DFT results

NbLa₂CaO₆ in R3̄, rhombohedral by r2SCAN shifted to the HSE06 gap -> static refractive index n(0) 2.21, ion-clamped dielectric constant 4.88, refractive index at 589 nm 2.91, birefringence Δn at long wavelengths 0.141, Δn at 589 nm 0.321, lowest photon energy with direct absorption coefficient α_dir ≥ 1 μm⁻¹ 2.09 eV
Pd₂Fe in I4/mmm, tetragonal by PBEsol -> minority-spin electron-phonon coupling constant λ 0.44, transport EPC parameter in the minority spin channel 0.46
(110) ZnHgSe₂ surface in Pna2₁, orthorhombic, ZnSe-terminated, with ZnSe beneath, from the bulk band edges by HSE06 -> surface electron affinity (EA) 4.93 eV
V₄S₅Se₂Te in P3m1, trigonal by PBEsol+DMFT -> highest long-lived on-site d-electron moment in the paramagnetic (PM) phase 0.623 μB, maximum instantaneous local moment of a d shell 1.900 μB, quasi-particle mass in units of the bare band mass 1.564
(010) Ag₂GeO₃ surface in P2₁2₁2₁, orthorhombic, O-terminated, with O and AgGe beneath, from the bulk band edges by r2SCAN -> surface electron affinity (EA) 5.25 eV
Li2YNpO6 in R-3 by r2SCAN shifted to the HSE06 gap -> static refractive index n(0) 2.08, ion-clamped dielectric constant 4.31, refractive index at 589 nm 2.15, birefringence Δn at long wavelengths 0.033, Δn at 589 nm 0.044, Abbe's number 17
Al₅MnZr in P4/mmm, tetragonal by r2SCAN (remark: metallic, and in good metals electrons carry most of the heat) -> B/G 1.47, longitudinal wave speed c_L 6.94 km/s, shear sound velocity 4.15 km/s, average sound velocity 4.59 km/s, Debye temperature θ_D 534 K, minimum phonon thermal conductivity 1.3 W/m-K
tetragonal TiAl(101)/wurtzite-kesterite Ag₂ZnSiS₄(010) interface by r2SCAN+rVV10 with HSE06 band edges (remark: this method failed a lab check: a barrier's change between two metals on one substrate) -> Schottky barrier Φ_n 1.29 eV, Schottky barrier Φ_p 1.69 eV
SnK₄F₃ in I4̄3m, cubic by r2SCAN -> atomic volume 23.9 Å^3/atom
Zr6MnGe2 in P-62m by r2SCAN -> imaginary dielectric function ε_2 (interband only) at 3 eV 14, imaginary dielectric function ε_2 (interband only) at 5 eV 9.8
PuUTl₂O₆ in Fm3̄m, cubic by r2SCAN shifted to the HSE06 gap -> static refractive index n(0) 2.35, ion-clamped dielectric constant 5.53, refractive index at 589 nm 2.46, Abbe's number 14, lowest photon energy with direct absorption coefficient α_dir ≥ 1 μm⁻¹ 2.86 eV, theoretical absorption onset energy minus bandgap 0.26 eV
SnMnF₆ in P1̄, triclinic by r2SCAN (remark: not the ground state; without LO-TO splitting) -> highest-frequency Γ mode without LO–TO splitting 589 cm-1
C₆H₁₂N₂O₄ in P1̄, triclinic by PBEsol+D3(BJ) -> atomic volume 7.9 Å^3/atom [measured: volume 8.17 Å³/atom (120 K, diffraction)]
IrRuCaGe₂ in I4̄m2, tetragonal by r2SCAN -> D(E_F) 0.48 per eV per atom
CeCsSiSe₄ in P2₁2₁2₁, orthorhombic by r2SCAN+rVV10 shifted to the HSE06 gap -> static refractive index n(0) 2.12, ion-clamped dielectric constant 4.48, refractive index at 589 nm 2.18, birefringence Δn at long wavelengths 0.069, Δn at 589 nm 0.084, Abbe's number 25
NdOCl in P4/nmm, tetragonal by r2SCAN -> conduction-band Fröhlich electron–phonon coupling constant 2.25, polaron binding energy E_pol (electron) 102 meV, polaron effective mass m*_p (electron) 0.80 mₑ, average LO phonon energy 44 meV
La5IrSe4 in I4/mmm by r2SCAN+rVV10 -> volumetric mass density 7.15 g/cm3, energy above the convex hull of competing phases 22 meV/atom, cohesion energy 5.90 eV atom⁻¹, DOS at the Fermi level 0.59 per eV per atom
VCu₂KBr₈ in P1̄, triclinic by r2SCAN+rVV10 -> per-atom electron population of the occupied K(3p) states 6.0, centroid of the occupied K 3p PDOS (E_VBM = 0) -13.05 eV, per-atom electron population of the occupied Cu(3d) states 9.6, centroid of the occupied Cu 3d PDOS (E_VBM = 0) -1.65 eV, per-atom electron population of the occupied V(3d) states 3.5, centroid of the occupied V 3d PDOS (E_VBM = 0) -2.60 eV
amorphous Ta-Bi-Ti-Nb-O (cation ratio Ta:Bi:Ti:Nb = 50:30:12:8) by r2SCAN+rVV10 (remark: a learned potential made the glass) -> specific heat capacity in the harmonic approximation at 100 K 0.137 J g⁻¹ K⁻¹, specific heat capacity in the harmonic approximation at 150 K 0.194 J g⁻¹ K⁻¹, specific heat capacity in the harmonic approximation at 200 K 0.239 J g⁻¹ K⁻¹, specific heat capacity in the harmonic approximation at 250 K 0.272 J g⁻¹ K⁻¹, specific heat capacity in the harmonic approximation at 300 K 0.296 J g⁻¹ K⁻¹, specific heat capacity in the harmonic approximation at 400 K 0.329 J g⁻¹ K⁻¹
cubic CuCl(100) with a tetragonal ZnSiAs₂(100) overlayer, coincidence cell 2 by r2SCAN+rVV10 with HSE06 band edges (remark: this method missed its lab check) -> valence-band offset (ZnSiAs₂ minus CuCl) 0.80 eV, conduction-band offset (ZnSiAs₂ minus CuCl) 0.13 eV
ZnTe₀.₁₂₅S₀.₈₇₅/Cd₀.₂₅Zn₀.₇₅S heterojunction on ZnSe(001) by HSE06 + SOC -> conduction-band offset (Cd0.25Zn0.75S minus ZnTe0.125S0.875) -0.220 eV, valence-band offset (ZnTe0.125S0.875 minus Cd0.25Zn0.75S) 0.516 eV, theoretical bandgap of ZnTe0.125S0.875 2.437 eV, theoretical bandgap of Cd0.25Zn0.75S 2.732 eV
MoNb₂Hf in Immm, orthorhombic by r2SCAN -> elastic constant C11 267 GPa, elastic constant C12 123 GPa, elastic constant C13 117 GPa, elastic constant C22 231 GPa, elastic constant C23 133 GPa, elastic constant C33 264 GPa
AlHfC₂ in P4/mmm, tetragonal, [001] axis strained uniaxially by +1.2% by PET-MAD-S 1.6 (machine-learned potential) -> softest optical mode frequency at q = 0 (negative if unstable) 229.4 cm-1
Ga₂ZnSe₄ in P4̄2m, tetragonal by HSE06 -> theoretical direct band gap 2.148 eV [measured: Ga2ZnSe4 (defective stannite, I-42m): band gap 2.44 eV (single crystal, 0 K, temperature-dependent optical absorption)]
Ba7Al13 in P-3m1, (10-10) surface, ending in Ba (out of Ba3Al) over 2 Al and, on the other side, ending in Ba2Al (out of Ba3Al) over 2 Al by r2SCAN -> avg. surface energy γ_s 0.68 J/m², mean tensile surface stress averaged over in-plane directions 0.5 N/m
Tl3Cr2Cl7 in I4/mmm by r2SCAN+U+rVV10 -> transport spin polarization 100 %
TaLiN₂ in I4̄2d, tetragonal by MS-B86bl (remark: doubtful) -> hole effective mass m_h* harmonically averaged over directions 1.507 mₑ
ScSbS3 in P21/m, holes by HSE06 + SOC -> Seebeck coefficient S at T = 300 K and doping concentration 1e+18 cm⁻³ 440 μV/K, Seebeck coefficient S at T = 300 K and doping concentration 1e+19 cm⁻³ 246 μV/K, Seebeck coefficient S at T = 300 K and doping concentration 1e+20 cm⁻³ 85 μV/K, Seebeck coefficient S at T = 300 K and doping concentration 1e+21 cm⁻³ 19 μV/K
MnCrP₂O₈ in P2₁/m, monoclinic by HSE06 -> theoretical direct band gap 2.99 eV
MgNiIn3 in P21/m by r2SCAN -> imaginary dielectric function ε_2 (interband only) at 3 eV 16, imaginary dielectric function ε_2 (interband only) at 5 eV 3.8
Pt3GaB in P21/m by r2SCAN -> Pt–B nearest-neighbor distance 2.10 Å, Pt–Ga nearest-neighbor distance 2.49 Å
LaMn3Ti4O12 in Im-3 by HSE06 -> size of the largest magnetic moment inside any manganese atomic sphere 4.19 μB, size of the largest magnetic moment inside any titanium atomic sphere 0.15 μB